## LiSnSbS4 [Imma, orthorhombic]
r2SCAN shifted to the HSE06 gap results
refractive index at long wavelengths: 2.84
electronic permittivity: 8.07
refractive index at 589 nm: 2.68
birefringence at long wavelengths: 0.020
birefringence at 589 nm: 0.280
onset of direct absorption at 1 per μm: 1.64 eV

## Cs3K2AuAs2 [R-3m, rhombohedral]
r2SCAN + spin-orbit coupling results
valence spin splitting: 0.00 meV
valence spin splitting coefficient α: 0.00 eV Å
conduction spin splitting: 0.00 meV
conduction spin splitting coefficient α: 0.00 eV Å

## CaBiRuO6 [P-31c, trigonal], calculated at 300 K
r²SCAN results
median speed (heat carriers along the best direction): 2.3 km/s
median lifetime (heat carriers along the best direction): 15 ps

## zinc blende aluminum arsenide, Si_{Al}–Si_{Al}
HSE results
transition level above valence band (+2/0): 1.69 eV
transition level below conduction band (+2/0): 0.40 eV

## Ca4NiO6 (01-12) [R-3c, rhombohedral], a half layer of Ca termination above O, from the bulk band edges
HSE results
surface electron affinity: 0.5 eV

## CsTa6Nb12C9O6 [P-31m, trigonal]
r²SCAN results
volume: 15 Å³/atom

## Rb3Ag2CdCl9 [P-3m1]
r2SCAN+rVV10 results
width of hyperbolic range: 0.00 eV
mean interband ε2 from 800 to 2500 nm: 7.0

## SrLaTiO4 [Aem2]
HSE results
calculated least direct gap: 1.54 eV

## MgZn2O3 [I-4m2, tetragonal], biaxially strained by +2% in the (110) plane
GW (G₀W₀@PBEsol) results
calculated band gap: 2.9 eV
measured: MgZn2O3 (alloy, P63mc): band gap 3.99 eV (film, optical transmission)

## V5Mn4Co [P4/mmm, tetragonal]
r²SCAN results
reflectance (450 nm): 52 %
reflectance (550 nm): 50 %
reflectance (633 nm): 50 %
reflectance (650 nm): 51 %

## wurtzite gallium nitride [P63mc, hexagonal], O_{N}–O_{N}
r²SCAN results
binding energy (positive if they attract) (O_N(+1) + O_N(+1) → O_N–O_N(+2)): -0.46 eV

## actinium nitride [P63mc, hexagonal]
r2SCAN+rVV10 results
bulk modulus: 81 GPa

## Sr2LuIn3O8 [R-3m, rhombohedral]
r²SCAN results
formation energy: -2.5 eV/atom

## Cs3Au2Br [Immm, orthorhombic], 4 GPa
r²SCAN results
lattice constant a: 3.897 Å
lattice constant b: 6.730 Å
lattice constant c: 16.84 Å
density: 6.564 g/cm³
mean distance to the nearest neighbour: 3.365 Å
shortest distance from Br to its first shell of neighbours: 3.365 Å

## monolayer MoTe2 on Pb(110)
r2SCAN+rVV10 results
unrelaxed work of separation: 0.447 J/m²
spacing: 3.20 Å
work function of the contact: 3.77 eV
change of vacuum level on adding the sheet: 0.335 eV

## ScInS3 [P21/m, monoclinic], under uniaxial strain of +1.5% in the [010] direction
r2SCAN+D3(BJ) results
volume: 25 Å³/atom

## Tl2Au2UTe4 [C2/m, monoclinic]
HSE results
calculated least direct gap: 1.07 eV

## B11 TiAu [P4/nmm, tetragonal]
r²SCAN results
resistivity rise at 300 K: 0.37 % per K
resistivity at 77 K: 2.4 μΩ cm
resistivity of 8nm wire along best of three axes at 300 K: 26 μΩ cm
current weighted mean free path at 300 K: 9.0 nm
Drude lifetime at 300 K: 18 fs
electronic thermal conductivity by Wiedemann Franz at 300 K: 46 W/(m K)

## Tb3Ru4Si12 [Cmce, orthorhombic], 99Ru Mössbauer spectroscopy
r²SCAN results
mean isomer shift against Ru metal: -0.28 mm/s

## ordered TaGa0.75Al0.25 [Pmm2, orthorhombic], under uniaxial strain of +1% in the [001] direction
r²SCAN results
lattice constant a: 3.454 Å
lattice constant b: 3.764 Å
lattice constant c: 10.04 Å
density: 12.22 g/cm³
mean distance to the nearest neighbour: 2.533 Å
shortest distance from Ga to its first shell of neighbours: 2.424 Å

## SrMg2Zn2In2 [R-3m, rhombohedral]
r²SCAN results
colour CIELAB (L*): 83
colour CIELAB (a*): -3
colour CIELAB (b*): -1
colour CIELAB (C*): 3

## YGaIrO6 [P-31c, trigonal]
r²SCAN results
energy above hull: 34 meV/atom
cohesive energy: 5.43 eV/atom
density: 6.79 g/cm³
formation energy with spin-orbit coupling: -1.985 eV/atom

## In2AsP(001) covered by V3Si
r2SCAN with HSE06 band edges results
remark: this method failed a lab check: a barrier's change between two contacts on one III–V crystal; this method failed a lab check: a barrier's change between two nitrides or other such compounds on Si or Ge
electron barrier: -0.0557 eV
hole barrier: 0.806 eV

## hafnium pentatelluride [Cmcm, orthorhombic], calculated at 300 K
r2SCAN+rVV10 results
median speed (heat carriers along the worst direction): 1.4 km/s
median lifetime (heat carriers along the worst direction): 74 ps